Task: estimate the DFT-PBE result for ScAuGe (P63/mmc).
Answer: mean atomic volume 19.1 A^3/atom
Experiment gives ScAuGe (P63mc) a volume of 18.34 Å³/atom (diffraction).